Computed values

Calculations on PdGe2 (Pnnm) with DFT-r2SCAN yield a calculated band gap of 0.00 eV.

Calculations on CaAl2(NH2)8 (Pc) with DFT-HSE06 yield a calculated band gap of 4.79 eV.

With PBE0, we obtain for Al2BP3 (P3m1) (4.5 GPa) a calculated band gap of 2.31 eV.

With DFT-HSE06, we obtain for Hg2CdSe2S (Cm) a calculated band gap of 0.52 eV.

Calculations on Rb2CuCoCl6 (C2/m) with DFT-HSE06 yield a calculated band gap of 2.21 eV.

Calculations on α-quartz silica (P3_121) with HSE06@PBE yield a calculated band gap of 7.67 eV. As measured, it has a band gap of 9.0 eV (quartz, approximate).

With DFT-HSE06, we obtain for HoNiSb (F-43m) (with r2SCAN cell and atomic positions) (remark: 4f levels left out) a calculated band gap of 0.44 eV. In experiments on HoNiSb (F-43m), the band gap is 0.15 eV (thermal activation gap).

Calculations on Sr4Ca3PbS8 (R-3m) with DFT-HSE06 yield a calculated band gap of 3.05 eV.

With DFT-HSE06, we obtain for TlMnVS3 (Cmcm) a calculated band gap of 1.40 eV.

With HISS+SOC, we obtain for Sn5Se3Te2 (C2/m) a calculated band gap of 0.00 eV.

With DFT-HSE06, we obtain for wurtzite GaN (P63mc) a calculated band gap of 3.25 eV. In the lab, it shows a band gap of 3.42 eV (wurtzite, 300 K).

Calculations on In2Ga2PSb3 (Cm) (at 1.5 GPa) with DFT-HSE06 yield a calculated band gap of 0.79 eV.

With DFT-r2SCAN, we obtain for NiCu4Al5 (C2/m) a calculated band gap of 0.00 eV.

With DFT-HSE06, we obtain for Ba2OS (Pmn2_1) a calculated band gap of 3.26 eV.

Calculations on hexagonal perovskite Ba5Ta4O15 (+2% biaxial strain parallel to (0001)) with DFT-HSE06 yield a calculated band gap of 4.40 eV. Measurements on unstrained Ba5Ta4O15 (P-3m1) find a band gap of 3.98 eV (powder, UV-vis diffuse reflectance).

With DFT-HSE06, we obtain for a chemically disordered alloy of (Gd0.25Ho0.75)2Ti2O7 (Fd-3m) (remark: 4f levels left out) a calculated band gap of 4.46 eV.